Calculated properties

Formula, Space group, System, Method, Remark, Result, experiment
Sc2CoCuGa4, "Amm2, No. 38", -, r²SCAN, -, interband contribution to ε2 at 3 eV 15; interband contribution to ε2 at 5 eV 11, -
LaFeCN, "P4/nmm, No. 129", "Mn on the Fe site (Mn_Fe), on 1 of 8 sublattice sites", r2SCAN-L, -, D(E) averaged from about 0.4 eV below to about 0.4 eV above EF 0.391 states/eV per atom; spin polarization near the Fermi level -15.55 %; net spin magnetization integrated over the cell 10.57 Bohr magnetons; largest on-site spin moment 1.919 Bohr magnetons, -
Sc2ZrN3, "P-3m1, No. 164", -, PBEsol, -, softest optical mode frequency at q = 0 (negative if unstable) 165.6 1/cm; basal-plane resistivity due to electron-phonon scattering at room temperature 13.47 uOhm cm; ρph(300 K) along c 24.58 uOhm cm; electron-phonon coupling constant λ 0.367; 300 K electron mean free path 10.58 nm, -
Ba2MgZn3Sn4, "P-4m2, No. 115", -, r²SCAN, -, small-sphere absorption in water over the 400–700 nm range 11 μm²/μm³; small-sphere absorption in water over the 700–1350 nm range 6.7 μm²/μm³, -
φ-AgIn2, -, -, HSE06, -, mean atomic volume 22.7 Å³/atom, volume = 22.17 Å³/atom (diffraction)
Ba10CuRu4O20, I4/m, -, r2SCAN+U, -, mean atomic volume 15.5 Å³/atom, -
CaCu3Ga2Sb2O12, "Pn-3, No. 201", -, r²SCAN, -, computed min. direct gap 2.10 eV, -
Tl2ReCl5F, "I4mm, No. 107", -, r2SCAN+rVV10, -, principal component of the electric field gradient at the fluorine site 10.7 ×10²¹ V/m²; (Vxx − Vyy)/Vzz at the F site 0.00, -
TlNbO(P2O7), "P21/c, No. 14", -, r²SCAN, -, elastic stiffness constant C44 31.4 GPa; elastic stiffness constant C55 23.1 GPa; elastic stiffness constant C66 38.3 GPa; elastic stiffness constant C15 2.6 GPa; elastic stiffness constant C25 4.0 GPa; elastic stiffness constant C35 0.8 GPa, -
GaAs/In0.25Al0.75As0.5P0.5 heterojunction on GaAs(001), -, -, HSE06 + SOC, -, CBO (second layer relative to the first layer) 0.104 eV; VBO (first layer relative to the second layer) 0.630 eV; computed band gap Eg of the first layer 1.304 eV; computed band gap Eg of the second layer 2.038 eV, -
Ag7In, "Fmmm, No. 69", -, OFR2, -, computed Eg 0.00 eV, -
Cu2HgSiTe2Se2, "C2, No. 5", mobile holes (h⁺), r2SCAN + SOC, "The undoped crystal's own electrons and holes change the coefficient by 10 μV/K or more up to 10¹⁹ per cm³ at 600 K and up to 10²⁰ at 900 K, and the second set's often at heavier doping and lower temperature too. Those values, of which some even have their sign reversed, hang on the gap, and on giving electrons and holes the same relaxation time. r2SCAN usually makes a gap too narrow. HSE06 gives these bands a gap of 0.76 eV", "S (300 K, doping 1e+18 cm⁻³) 360 μV K⁻¹; S (300 K, doping 1e+19 cm⁻³) 193 μV K⁻¹; S (300 K, doping 1e+20 cm⁻³) 91 μV K⁻¹; S (300 K, doping 1e+21 cm⁻³) 51 μV K⁻¹", -
Mg5OSe4, "Immm, No. 71", -, r²SCAN, -, computed Eg 2.03 eV, -
Y7Co3, P21, -, r²SCAN, -, Y-4d N(EF) per eV per Y atom 0.72; Co-3d N(EF) per eV per Co atom 0.36, -
HfZr2Ga2, "P4/mbm, No. 127", -, r²SCAN, -, bulk modulus 122 GPa, -
CaAgScTe3, Cmcm, -, HSE06, -, computed min. direct gap 1.24 eV; computed energy gap including spin-orbit interaction 0.78 eV; computed lowest direct energy gap with spin–orbit effects 0.99 eV, -